Calculations on Hf5Pd [P4/mmm] with PBEsol+DMFT yield a Sommerfeld coefficient γ of 12.702 mJ/(mol K²).

Calculations on rhombohedral bismuth selenide (Bi2Se3) [R-3m] with r2SCAN+rVV10 yield a lattice vibrational entropy at 50 K of 42.5 J/(mol K), a lattice vibrational entropy at 100 K of 101.5 J/(mol K), a lattice vibrational entropy at 200 K of 179.0 J/(mol K), a lattice vibrational entropy at 298 K of 227.0 J/(mol K), a lattice vibrational entropy at 600 K of 313.0 J/(mol K) and a lattice vibrational entropy at 1000 K of 376.5 J/(mol K). When it is measured, the standard entropy is 240 J/(mol K) (298 K, value quoted from thermochemical handbooks).

With r²SCAN, we obtain for Y2IrB10 [Pbam] a convex hull distance ΔE_hull of 0.0 meV atom⁻¹, an E_coh of 6.55 eV/atom, a Fermi-level density of states of 0.15 per eV per atom, a bare electronic specific heat coefficient γ of 4.4 mJ/(mol K²), a ρ of 5.94 g/cm3 and a formation energy per atom including spin-orbit coupling of -0.600 eV/atom.

Calculations on C12H12Br4CuN2 [P-1] (at the lattice parameters of C12H12Cl4CuN2) with PBEsol+DMFT yield a Sommerfeld coefficient γ of 8.43 mJ/(mol K²).